B19 MgCd: theory against experiment

### Volume
| source | value | notes |
|---|---|---|
| PET-OMat-S (machine-learned potential) | 21.57 Å³/atom | calculated |
| revTPSS | 20.62 Å³/atom | calculated |
| r²SCANh | 20.92 Å³/atom | calculated |
| DFT (r2SCAN) | 20.88 Å³/atom | calculated |
| r²SCAN+rVV10 | 20.5 Å³/atom | calculated |
| PET-OMAD-S (machine-learned potential) | 20.48 Å³/atom | calculated |
| AM05 | 20.68 Å³/atom | calculated |
| DFT (PBE) | 21.63 Å³/atom | calculated |
| MACE-MPA-0 (machine-learned potential) | 21.51 Å³/atom | calculated |
| DFT-LDA | 19.42 Å³/atom | calculated |
| DFT (PBEsol) | 20.46 Å³/atom | calculated |
| experiment | 21.31 Å³/atom | diffraction |

### Formation energy
| source | value | notes |
|---|---|---|
| DFT-LDA | -0.143 eV/atom | calculated |
| DFT (PBE) | -0.108 eV/atom | calculated |
| revTPSS | -0.1 eV/atom | calculated |
| DFT (PBEsol) | -0.126 eV/atom | calculated |
| r²SCANh | -0.107 eV/atom | calculated |
| MACE-MPA-0 (machine-learned potential) | -0.104 eV/atom | calculated |
| DFT (r2SCAN) | -0.105 eV/atom | calculated |
| r²SCAN+rVV10 | -0.106 eV/atom | calculated |
| experiment | -16.7 kJ/mol for CdMg, or -0.0867 eV/atom | formation enthalpy, 298 K |
| experiment | -16.3 kJ/mol for MgCd, or -0.0846 eV/atom | formation enthalpy, B19 |

### Heat capacity at 300 K
| source | value | notes |
|---|---|---|
| DFT (PBEsol) | 50.38 J/(K mol MgCd) | calculated |
| PET-OMAD-S (machine-learned potential) | 49.92 J/(K mol MgCd) | calculated |
| experiment | 51.6 J/(mol K) for CdMg | heat capacity, 298 K |
| experiment | 12.35 cal/(mol K) for MgCd | heat capacity, 298 K |